r²SCAN run on AgSi2AsS6 (#15) finished: formation energy = -0.40 eV atom⁻¹
GGA-PBEsol run on beryllium sulfate (#82) finished: calculated band-gap energy = 7.00 eV
PBE+rVV10L run on hcp magnesium finished: DOS near EF (about ±0.2 eV) = 0.430 states/eV per atom, orientationally averaged unscreened plasma frequency = 7.714 eV, intraband plasma energy for polarisation parallel to the basal plane = 7.559 eV, Drude ħω_p (c-axis component) = 8.015 eV, orientationally averaged ρλ figure of merit = 9.586 10⁻¹⁶ Ω m², ρλ figure of merit for basal-plane transport = 9.784 10⁻¹⁶ Ω m²
PBE force theorem run on VMn2Mg3O6 (#5), transition: Curie finished: Curie–Weiss temperature from the magnetic force theorem = -792 K
GGA-PBEsol run on rock-salt titanium nitride (#225), +0.8% uniaxial strain along [111] finished: average volume per atom = 9.3 Å3/atom; vs experiment: unstrained TiN (Fm-3m): volume = 9.51 Å³/atom (diffraction)
r2SCAN+rVV10 run on Cu2Sb-type MnAlGe (P4/nmm) finished: net magnetic moment μ = 0.79 μB/atom; vs experiment: net moment = 0.567 μB/atom (extrapolated to 0 K, by magnetisation measurements, on a single crystal)
HSE06@PBE run on zinc-blende indium phosphide, +0.75% biaxial strain in the (111) plane finished: calculated lowest direct band-gap energy E_dir = 1.204 eV; vs experiment: unstrained InP (sphalerite, F-43m): band gap = 1.3 eV
GGA-PBE run on Sn2InCa (#123) finished: formation energy = -0.37 eV atom⁻¹
r²SCAN run on AlNbTi (#194) finished: theoretical density = 5.56 g/cc, formation energy with respect to competing phases = -21 meV atom⁻¹, E_coh per atom = 5.28 eV atom⁻¹, N(EF) = 0.38 per eV per atom
GFN1-xTB (tight binding) run on zinc-blende aluminum phosphide finished: average volume per atom = 21.5 Å3/atom
r2SCAN+rVV10 run on HfBiCl6 (#2) finished: net magnetic moment μ = 0.00 μB/atom
r2SCAN+rVV10 run on Na3Ba3Bi2Sb (P-62m) finished: theoretical density = 5.23 g/cc, formation energy with respect to competing phases = 4 meV atom⁻¹, E_coh per atom = 3.00 eV atom⁻¹